We ran MACE-MPA-0 (machine-learned potential) on ordered BaTe0.25Se0.75 in Pm-3m and found that its wavenumber of the lowest-lying optical phonon at the Brillouin zone centre (negative if imaginary) is 45.40 cm^-1.
When B1 barium sulfide (under biaxial strain of +2.4% in the (001) plane) is calculated with DFT (PBE), the wavenumber of the lowest-lying optical phonon at the Brillouin zone centre (negative if imaginary) is 106.7 cm^-1.
When molybdenum phosphide (MoP) in P-6m2 (under biaxial strain of +1.5% in the (10-10) plane) is calculated with DFT (r2SCAN), the wavenumber of the lowest-lying optical phonon at the Brillouin zone centre (negative if imaginary) is 381.4 cm^-1.
When Pt2Mo5Ta in P-4m2 is calculated with DFT (PBEsol), the wavenumber of the lowest-lying optical phonon at the Brillouin zone centre (negative if imaginary) is 62.33 cm^-1.
When PbZnSSe in R3m is calculated with PET-OMAD-S (machine-learned potential), the wavenumber of the lowest-lying optical phonon at the Brillouin zone centre (negative if imaginary) is 44.54 cm^-1.
We ran SevenNet-l3i5 (machine-learned potential) on dibarium nitride (Ba2N) in R-3m (under biaxial strain of +1% in the (0001) plane) and found that its wavenumber of the lowest-lying optical phonon at the Brillouin zone centre (negative if imaginary) is 52.96 cm^-1.
We ran DFT (PBEsol) on ordered Sc0.5Al0.5N in P-4m2 (-2.4% biaxial strain parallel to (001), zero out-of-plane strain) and found that its wavenumber of the lowest-lying optical phonon at the Brillouin zone centre (negative if imaginary) is 258.9 cm^-1.
We ran PET-OMat-S (machine-learned potential) on cubic barium fluoride and found that its wavenumber of the lowest-lying optical phonon at the Brillouin zone centre (negative if imaginary) is 171.9 cm^-1, its average lattice thermal conductivity at 300 K is 5.163 W m-1 K-1 and its isotropic average of the lattice thermal conductivity tensor at 300 K in the absence of isotopic disorder is 5.173 W m-1 K-1. Experiment gives it a thermal conductivity of 11.7 W/(m K) (cubic, 286 K).
When ZnBaC2O6 in R-3m is calculated with MACE-MPA-0 (machine-learned potential), the wavenumber of the lowest-lying optical phonon at the Brillouin zone centre (negative if imaginary) is -97.66 cm^-1.
We ran PET-OMat-S (machine-learned potential) on Nb3CN in R3m and found that its wavenumber of the lowest-lying optical phonon at the Brillouin zone centre (negative if imaginary) is 90.31 cm^-1.
We ran DFT (PBE) on ZrTiSi2 in Pmmm and found that its wavenumber of the lowest-lying optical phonon at the Brillouin zone centre (negative if imaginary) is 31.94 cm^-1.
We ran EAM (force field) on Al2CuNi in R3m (remark: doubtful: it relaxed to a cell whose proportions differ from the given one's by over 8%) and found that its wavenumber of the lowest-lying optical phonon at the Brillouin zone centre (negative if imaginary) is 83.61 cm^-1.
When Al2AgCo in Fm-3m is calculated with DFT (r2SCAN), the wavenumber of the lowest-lying optical phonon at the Brillouin zone centre (negative if imaginary) is 133.3 cm^-1, the electron-phonon coupling parameter is 0.514 and the mean free path le of conduction electrons at 300 K is 8.328 nm.
When anatase (titanium dioxide) (under an applied pressure of 1.5 GPa) is calculated with Buckingham (force field), the wavenumber of the lowest-lying optical phonon at the Brillouin zone centre (negative if imaginary) is 226.4 cm^-1.
We ran DFT (PBEsol) on hexagonal close-packed lutetium (+2% [0001] uniaxial strain, lateral dimensions fixed) and found that its wavenumber of the lowest-lying optical phonon at the Brillouin zone centre (negative if imaginary) is 69.21 cm^-1, its ρab (phonon-limited, 300 K) is 58.59 μΩ cm, its phonon contribution to the c-axis resistivity at 300 K is 28.41 μΩ cm, its electron-phonon coupling parameter is 0.600 and its mean free path le of conduction electrons at 300 K is 2.445 nm. In experiments on unstrained Lu (P63/mmc), the resistivity is 76.6 μΩ cm (in the basal plane, 295 K, handbook value), the resistivity is 34 μΩ cm (single crystal, along c, at normal temperature) and the electron–phonon coupling constant is 0.31.
We ran SevenNet-l3i5 (machine-learned potential) on AlGaO3 in R3c (-3% [0001] uniaxial strain, lateral dimensions fixed) and found that its wavenumber of the lowest-lying optical phonon at the Brillouin zone centre (negative if imaginary) is 181.2 cm^-1.